[measured] PrTiGe (P4/nmm, Z = 2, powder X-ray diffraction): volume of the unit cell = 135.4 Å³
[measured] LiCoO2 (layered rhombohedral R-3m, R-3m, hexagonal axes, 12 atoms per cell, powder, 300 K, hexagonal setting, X-ray diffraction): volume of the unit cell = 96.41 Å³
[measured] Lu2Mo3Si4 (Pnma, Z = 4, single crystal, 295 K, single-crystal X-ray diffraction): volume of the unit cell = 583.7 Å³
[measured] NbO (vacancy-ordered rocksalt (Nb3O3), Pm-3m, Z = 3): volume of the unit cell = 74.62 Å³
[measured] Al2SiO5 (Pnnm, Z = 4, back-reflection Weissenberg X-ray): volume of the unit cell = 341.7 Å³
[measured] TaSi2 (CrSi2 type, P6222, 9 atoms per cell): volume of the unit cell = 129.1 Å³
[measured] Nd3Ga5O12 (Ia-3d, 160 atoms per cell): volume of the unit cell = 1959 Å³
[measured] EuGa4 (BaAl4-type tetragonal, I4/mmm, Z = 2, single crystal, 4.5 K, single-crystal TOF neutron diffraction): volume of the unit cell = 203.9 Å³
[measured] Na3SbS4 (tetragonal, P-421c, Z = 2, powder, structural analysis from earlier work): volume of the unit cell = 373.7 Å³
[measured] C7H11Cl2N2 (P-1, 44 atoms per cell, 295 K, diffraction): volume of the unit cell = 464.4 Å³
[measured] Ba2ScReO6 (Fm-3m, Z = 4, 300 K, time-of-flight neutron powder diffraction): volume of the unit cell = 543.7 Å³
[measured] C3H12BN (R3m, hexagonal axes, 51 atoms per cell, single crystal, 150 K, single-crystal X-ray diffraction): volume of the unit cell = 420.6 Å³
[measured] Na4Al3Ge3ClO12 (P-43n, 46 atoms per cell, diffraction): volume of the unit cell = 739.7 Å³
[measured] RuGe (FeSi type, P213, 8 atoms per cell, x-ray diffraction): volume of the unit cell = 113.8 Å³
[measured] ErRh4B4 (LuRu4B4 type, I41/acd, Z = 8): volume of the unit cell = 824.1 Å³
[measured] Tl4Ni7P6O24 (Cm, Z = 2, diffraction): volume of the unit cell = 994.3 Å³
[measured] Nb3Al (Cr3Si type, Pm-3n, 8 atoms per cell): volume of the unit cell = 139.2 Å³
[measured] Li2La2Ge3 (Cmcm, Z = 4, 200 K, X-ray diffraction): volume of the unit cell = 603.4 Å³
[measured] LuPt3 (Pm-3m, Z = 1, X-ray powder diffraction): volume of the unit cell = 65.3 Å³
[measured] TaN (cubic, Fm-3m, 8 atoms per cell, combustion-synthesized powder): volume of the unit cell = 80.79 Å³
[measured] CePt4Ge12 (filled skutterudite, Im-3, 34 atoms per cell): volume of the unit cell = 638.3 Å³
[measured] SrTe (rock salt, Fm-3m, Z = 4): volume of the unit cell = 294.1 Å³
[measured] MoTe2 (2H, P63/mmc, 6 atoms per cell): volume of the unit cell = 150.6 Å³
[measured] BaHI (P4/nmm, 6 atoms per cell, diffraction): volume of the unit cell = 183.4 Å³